First-principles data

[r²SCAN+rVV10] orthorhombic lithium titanyl arsenate (space group Pnma): magnetization M = 0.00 μB per atom
[r²SCAN+rVV10 and r²SCAN] rhombohedral TiP2Se6 (space group R3): electron–LO-phonon coupling constant α_e = 0.979, stabilisation energy of the electron polaron = 32 meV, polaron-renormalized electron effective mass = 2.8 m_e, average energy of the polar longitudinal-optic modes = 32 meV
[r²SCAN+rVV10 shifted to the HSE06 gap] orthorhombic C10H4F2O2S (space group Pnma): RI (long-wavelength limit) = 1.83, optical dielectric constant = 3.33, refractive index n (λ = 589 nm) = 1.88, birefringence in the long-wavelength limit = 0.372, birefringence value (Δn) at λ = 589 nm = 0.422, Abbe number = 20
[r²SCAN + SOC] tetragonal HfFe4P2 (space group P42/mnm): anisotropy constant K = 0.72 MJ/m³, magnetic anisotropy ΔE = 0.10 meV per magnetic atom, μ₀H_a = 1.5 T, hardness parameter κ = 0.79, upper bound on (BH)_max = 291 kJ/m³, spin magnetization = 1.21 T
[SevenNet-0 (machine-learned potential)] orthorhombic Y2NiRh (space group Pmmn), 2/2 superlattice: Hill-averaged shear modulus G_H = 21.56 GPa, Hill-averaged Young's modulus = 59.86 GPa, ν (Hill average) = 0.388, aggregate compressional wave velocity V_P = 4.311 km/s, v_t (polycrystal) = 1.844 km/s, Debye characteristic temperature from elastic data = 220.7 K
[DFT-r2SCAN] trigonal Hf10Ga6C (space group P-31m): reflectivity for light of wavelength 450 nm = 42 %, reflectivity for light of wavelength 550 nm = 50 %, reflectivity for light of wavelength 633 nm = 49 %, reflectivity for light of wavelength 650 nm = 50 %
[DFT-HSE06] SrCr2(P2O7)2 (space group P-1): optical dielectric constant = 2.94, refractive index = 1.72, optical anisotropy Δn = 0.039, normal-incidence reflectivity from ε_∞ = 0.069, electronic polarizability = 23.5 Å³ per formula unit
[DFT-r2SCAN] monoclinic Y6RhP2S3 (space group C2/m): sulfur 3p band centre (filled states only, Fermi level at zero) = -4.98 eV
[DFT-PBE] orthorhombic zinc selenite (space group Pbca): calculated bandgap = 3.94 eV
[r²SCAN+rVV10] amorphous As35Ge34S31 (remark: a learned potential made the glass): density = 4.112 g cm⁻³, Young modulus = 38.547 GPa, mean coordination number = 3.040, avg. bond length = 2.395 Å, E_form = -0.068 eV/atom
[r²SCAN+rVV10] melt-quenched amorphous InSnOx (In:Sn = 71:29) (remark: a learned potential made the glass): harmonic lattice specific heat C_V at 500 K = 0.420 kJ/(kg K), harmonic lattice specific heat C_V at 600 K = 0.433 kJ/(kg K)
[r²SCAN+rVV10] TaAs(103)/Sb2Te(0001) stack: W_sep = 0.66 J/m², shortest distance across the interface = 2.79 Å, work function of TaAs minus that of Sb2Te = 0.50 eV
[r²SCAN+D4] Ba2CN2Br2 (space group C2/m): static ε_r = 7.7
[DFT-HSE06] ZrSiO4 (space group I41/amd), Y on Zr's site next to a vacancy of O: E_b (Y_Zr[1-] + V_O[2+] -> (Y_Zr–V_O)[1+], energy released on pairing) = 0.86 eV, E_b (Y_Zr[1-] + V_O[0] -> (Y_Zr–V_O)[1-], energy released on pairing) = 0.26 eV
[r²SCAN+rVV10] hexagonal NaSnP (space group P63mc), T/K = 600: a-axis κ_ph within one 100 nm crystallite = 1.9 W/mK, lattice thermal conductivity κ_L of an individual 100 nm crystallite along the b axis = 1.9 W/mK, single-grain lattice thermal conductivity κ_l (c axis, 100 nm grain) = 0.61 W/mK
[r²SCAN+rVV10] tetragonal CoFeSe2 (space group P-4m2): K/μ = 1.48, v_l = 3.18 km/s, transverse acoustic velocity = 1.89 km/s, average acoustic velocity = 2.10 km/s, Debye temperature (Θ_D) = 229 K, minimal lattice thermal conductivity (k_min) = 0.52 W/mK
[DFT-r2SCAN] orthorhombic manganese aluminum (space group Pmma): normalized volume derivative of the magnetic moment, (V/M)(dM/dV) = 1.07, modulus of hydrostatic compression = 91.4 GPa
[r²SCAN+rVV10 and r²SCAN] AuAlSe2 (space group Ibam): average energy of the polar longitudinal-optic modes = 42 meV
[DFT-r2SCAN] hexagonal Cm3CoAl3Ge2 (space group P-62m): calculated bandgap = 0.00 eV
[DFT-r2SCAN] monoclinic platinum digermanide (space group P21/c): cell volume per atom = 18.4 Å^3/atom; vs experimental value: PtGe2 (Pnnm): volume 17.39 Å³/atom (diffraction)
[DFT-PBEsol] BaSr3Pd (space group I4mm), (100) surface, 9.1 Å film: work function φ = 2.55 eV
[DFT-HSE06] monoclinic hafnium(IV) oxide, Ba_Hf–N_O complex (remark: shallow levels aren't counted): lowest stable charge state q_min = -3 e
[r²SCAN+U] monoclinic Ac2ScCrO6 (space group P21/c): occupation n_5f per Ac atom = 0.4, actinium 5f band centre (filled states only, valence band top at zero) = -2.89 eV, occupation n_2p per O atom = 4.8, oxygen 2p band centre (filled states only, valence band top at zero) = -2.90 eV
[DFT-r2SCAN] monoclinic Al4Ge3O12 (space group C2/m), temperature: 300: phonon thermal conductivity along the c axis at 300 K from r2SCAN Boltzmann transport calculations = 17.51 W/mK